Simulation summary

| crystal | symmetry | system | theory | remark | result | lab value |
|---|---|---|---|---|---|---|
| Ta(110)/cubic LaAlO3(110) | - | - | r2SCAN+rVV10 | this method failed a lab check: work of separation | work of separation per unit area 2.22 J/m2 | - |
| tetragonal Eu5Pb3(211) | I4/mcm, tetragonal | outermost layer Eu, subsurface Eu and Eu | r2SCAN meta-GGA | - | surface energy 0.6 J/m2 | - |
| orthorhombic MgZrZn6 | Amm2, orthorhombic | - | r2SCAN meta-GGA | - | elastic shear modulus 43.4 GPa; elastic modulus (E) 112 GPa; negative ratio of transverse to axial strain 0.29; density 6.60 g/cm³; bulk modulus (K) 89.8 GPa; universal anisotropic index 1.1 | - |
| tetragonal K4CdV5O15Cl | P4, tetragonal | - | r2SCAN meta-GGA | - | n(O 2p) per atom summed over filled states 4.8; normalized first moment of the occupied O 2p projected density of states about the VBM -2.03 eV; n(Cl 3p) per atom summed over filled states 5.7; normalized first moment of the occupied Cl 3p projected density of states about the VBM -0.82 eV | - |
| trigonal SiC (silicon carbide) | P3m1, trigonal | +2% [1-100] uniaxial strain | PET-OMAD-S (machine-learned potential) | - | atomic volume 10 A^3/atom | unstrained SiC (R3m): volume 10.33 Å³/atom (diffraction) |
| orthorhombic Ba3Zn2Ge3 | Cmcm, orthorhombic | - | r2SCAN meta-GGA | - | electric field gradient V_zz at Zn -2.89 ×10²¹ V/m²; zinc electric field gradient (EFG) asymmetry parameter 0.25; magnitude of C_Q(Zn) 8.52 MHz; Zn NQR frequency ν_NQR (highest line) 2.53 MHz | - |
| La2Mo3O12 | C2/c | - | r2SCAN meta-GGA | - | m*_h (7° off [10−1]) 5.5 m_e; m*_h (20° off [101]) 8.8 m_e; effective hole mass parallel to b 21 m_e | - |
| monoclinic Cu6Zn2Al | C2/m, monoclinic | - | r2SCAN meta-GGA | - | atomic volume 12 A^3/atom | - |
| K(HF)(H2PO4) | P21/c | electrons | r2SCAN with spin–orbit coupling | - | peak τ-scaled power factor σS²/τ at 300 K 3.0 ×10¹⁰ W/(m K² s); peak τ-scaled power factor σS²/τ at 600 K 8.5 ×10¹⁰ W/(m K² s); peak τ-scaled power factor σS²/τ at 900 K 16 ×10¹⁰ W/(m K² s) | - |
| RbLiPuO3 | P21/m | - | r2SCAN meta-GGA | - | effective hole mass parallel to b 0.80 m_e; m*_h (2° off [101]) 35 m_e | - |
| hexagonal Zr2CdO(20-21) | P6_3/mmc, hexagonal | - | r2SCAN meta-GGA | - | surface energy 1.4 J/m2 | - |
| AgCu4F8 | C2/m | - | r2SCAN+U | - | unscreened plasma frequency 0.49 eV; Fermi velocity v_F (rms) 0.34 ×10⁵ m/s; resistivity–mean free path product (ρλ) 80.3 ×10⁻¹⁶ Ω m²; ω_p,min 0.19 eV; largest principal plasma frequency 0.70 eV; resistivity scaling figure of merit ρλ for the best axis 46.5 ×10⁻¹⁶ Ω m² | - |
| monoclinic GaAlS2Se | Cm, monoclinic | ε_biax = +1% in the (100) plane | r2SCAN meta-GGA | without LO-TO splitting | highest phonon wavenumber at q = 0 (without LO–TO splitting) 495 cm^-1 | - |
| tetragonal Ca2RhIn8 | P4/mmm, tetragonal | - | r2SCAN meta-GGA | - | formation enthalpy -0.4 eV per atom | - |
| trigonal LiCeSnCl6 | P-31c, trigonal | - | r2SCAN+U | - | absolute local spin moment on Ce including SOC 0.98 μ_B; net spin moment with SOC 0.99 μB per formula unit | - |
| hexagonal Tl2Te (thallium(I) telluride) | P6_3/mmc, hexagonal | - | r2SCAN+rVV10 | - | incompressibility 30 GPa | - |